Simulation summary

SnRb2Br5Cl in I4mm / DFT-HSE06 / theoretical least direct gap: 2.35 eV / theoretical band gap with spin-orbit coupling: 2.27 eV / theoretical least direct gap with spin-orbit coupling: 2.27 eV
Tl2IrLiH6 in P-3m1 / DFT-HSE06 / theoretical least direct gap: 3.20 eV / theoretical band gap with spin-orbit coupling: 2.46 eV / theoretical least direct gap with spin-orbit coupling: 3.11 eV
MnMgY2O6 in P21/c / r²SCAN+U / theoretical least direct gap: 2.99 eV
Ag10Si3S11 in P-1 / DFT-HSE06 / theoretical least direct gap: 2.33 eV / theoretical band gap with spin-orbit coupling: 2.00 eV
ReWCsSiN6 in I41/a / DFT-HSE06 / theoretical least direct gap: 2.03 eV
BaAg2SiSe2S2 in C2 / r²SCAN+rVV10 / theoretical least direct gap: 1.30 eV
Cd4As2Br3 in Pa-3 / HSE06+D3 / theoretical least direct gap: 1.90 eV
chalcopyrite CuGaS2 in I-42d, on the r2SCAN structure / GLLB-SC / theoretical least direct gap: 2.18 eV [experimental value: band gap = 2.4 eV (chalcopyrite, 300 K)]
C13H9ClN4OS in P-1 / DFT-HSE06 / theoretical least direct gap: 3.58 eV / theoretical band gap with spin-orbit coupling: 3.50 eV
InGaTe2 in R3m / DFT-HSE06 / theoretical least direct gap: 1.07 eV
IrCuCa2O6 in P21/c / DFT-HSE06 / theoretical least direct gap: 1.44 eV
Ra3As2S8 in P-3m1 / DFT-HSE06 / theoretical least direct gap: 2.33 eV / theoretical band gap with spin-orbit coupling: 2.34 eV / theoretical least direct gap with spin-orbit coupling: 2.34 eV
BiAc2Tl3S6 in C2/m / r²SCAN+rVV10 / theoretical least direct gap: 2.09 eV / theoretical band gap with spin-orbit coupling: 1.21 eV
Tl2SeBr2Cl4 in I4/m / r²SCAN+rVV10 / theoretical least direct gap: 2.43 eV / theoretical band gap with spin-orbit coupling: 2.12 eV
YH3 in P63cm / DFT-HSE06 / theoretical least direct gap: 0.44 eV / theoretical band gap with spin-orbit coupling: 0.44 eV / theoretical least direct gap with spin-orbit coupling: 0.44 eV [experimental value: YH3 (P63cm): optical gap = 2.66 eV (at room temperature, by optical transmission, on an epitaxial film)]
NbEuRa2O6 in Fm-3m / DFT-r2SCAN / theoretical least direct gap: 0.77 eV
Li4TaVO6 in C2 / DFT-HSE06 / theoretical least direct gap: 2.93 eV / theoretical band gap with spin-orbit coupling: 2.93 eV
VGaNa2F8 in Cmmm / DFT-HSE06 / theoretical least direct gap: 3.69 eV
Nb4TiSr3O15 in Pc / DFT-HSE06 / theoretical least direct gap: 4.15 eV / theoretical band gap with spin-orbit coupling: 3.65 eV
C30H28N2O4S4 in P-1 / r²SCAN+rVV10 / theoretical least direct gap: 1.37 eV
GaInCu2Se4 in I-4 / DFT-HSE06 / theoretical least direct gap: 1.08 eV / theoretical band gap with spin-orbit coupling: 1.00 eV / theoretical least direct gap with spin-orbit coupling: 1.00 eV
SnF2 in P42/mnm / DFT-HSE06 / theoretical least direct gap: 3.75 eV / theoretical band gap with spin-orbit coupling: 3.47 eV / theoretical least direct gap with spin-orbit coupling: 3.58 eV
AlGaCu2S4 in I-42m / DFT-HSE06 / theoretical least direct gap: 2.17 eV / theoretical band gap with spin-orbit coupling: 2.15 eV
LiAlSi2N4 in Pc / DFT-HSE06 / theoretical least direct gap: 6.30 eV
SiN2H6F4 in P21/c / r²SCAN+rVV10 / theoretical least direct gap: 7.47 eV
FrGdSe2 in R-3m / r²SCAN+rVV10 / theoretical least direct gap: 2.23 eV / theoretical band gap with spin-orbit coupling: 2.02 eV
LiGeS in P-3m1 / DFT-HSE06 / theoretical least direct gap: 0.41 eV / theoretical band gap with spin-orbit coupling: 0.33 eV / theoretical least direct gap with spin-orbit coupling: 0.33 eV
LiLaP4O12 in C2/c / DFT-HSE06 / theoretical least direct gap: 8.13 eV / theoretical band gap with spin-orbit coupling: 8.06 eV
Li3CuAl2O4F2 in R-3m / DFT-HSE06 / theoretical least direct gap: 4.16 eV
GaS2H in Pna21 / DFT-HSE06 / theoretical least direct gap: 3.79 eV
Mg2FeRuO6 in R3 / r²SCAN+U / theoretical least direct gap: 1.70 eV
AcRbSiO4 in Pnma / DFT-HSE06 / theoretical least direct gap: 6.44 eV